Computed values

Crystal, Space group, Case, Functional, Result, experimental value
WMoSTe3, P3m1, "P_S (next to 3 Mo), 1 in 6", r2SCAN+rVV10, cell length a 3.450 Å; length of lattice vector c 27.52 Å; mean dopant–neighbour distance over the 3 closest atoms 2.427 Å; volumetric strain based on volume per atom 0.151 %, -
bcc SF6, Im-3m, at 8 GPa, HSE06+D3, cell length a 5.328 Å; mass density 3.206 g/cm³; average nearest-neighbor distance 1.549 Å; minimum first-shell coordination distance d_min of S 1.549 Å; longest S bond length in the first coordination shell 1.549 Å, "SF6 (Im-3m) at ambient pressure: a = 5.89 Å (190 K, neutron powder diffraction); SF6 (phase not stated) at ambient pressure: density 2.863 g/cm³ (77.95 K)"